Computed values

Q: What does PBEsol give for Li2Mg2In [R3m, rhombohedral]?
A: The average volume per atom is 19.9 Å^3/atom.

Task: estimate the PBE result for Ba2Au3P2I [R-3m].
Answer: density 7.59 g/cm³, ΔE vs. competing phases 18 meV per atom and cohesive energy of the solid 3.52 eV atom⁻¹

Task: estimate the the Bethe-Salpeter equation (on r2SCAN's bands) result for CsLiS [P4/nmm, tetragonal] (gap: G0W0).
Answer: Eb^BSE (lowest singlet exciton) 0.399 eV, energy of the first bright exciton relative to the lowest singlet exciton 0.000 meV, offset above S1 of the lowest singlet exciton that is not optically dark 0.000 meV, total oscillator strength of the lowest bright exciton 0.24 per nm³, oscillator strength of the first bright exciton along its strongest polarization direction 0.4 per nm³ and exciton singlet–triplet splitting 22.9 meV

Task: estimate the r²SCAN result for cubic perovskite KVF3.
Answer: average volume per atom 14.1 Å^3/atom
Experiment gives it a volume of 14.10 Å³/atom (diffraction).

Task: estimate the PBEsol on HSE06 bands+SOC result for zinc-blende GaSb [F-43m] (+1.5% uniaxial strain along [111]).
Answer: one-third of the trace of the electron mobility tensor at 300 K 39050 cm² V⁻¹ s⁻¹, μe along the stress axis at 300 K 37900 cm² V⁻¹ s⁻¹, average μe perpendicular to the stress direction at T = 300 K 39630 cm² V⁻¹ s⁻¹, directionally averaged hole mobility at 300 K 2069 cm² V⁻¹ s⁻¹, μp (∥ stress, 300 K) 641.9 cm² V⁻¹ s⁻¹ and 300 K mobility of holes averaged over directions perpendicular to the stress 2783 cm² V⁻¹ s⁻¹
Experimentally, unstrained GaSb (ZnS type, F-43m) has an electron mobility of 4000 cm²/(V s). Experimentally, unstrained GaSb (zinc blende, F-43m) has a hole mobility of 0.085 m²/(V s) (298 K).

Q: What does r2SCAN+rVV10 give for La6TlIn [Fm-3m, cubic]?
A: The maximum local magnetic moment is 0.20 μ_B, the magnetisation μ0M is 0.08 T and the absolute value of the spin polarization at EF is 16 %.

Q: What does r2SCAN+rVV10 give for Ni2Rh4Hg7Pb5 [Cm, monoclinic]?
A: The bulk modulus B is 83 GPa.

Q: What does r²SCAN give for Y2Rh3GeH2 [R-3m, rhombohedral]?
A: The calculated energy band gap is 0.00 eV.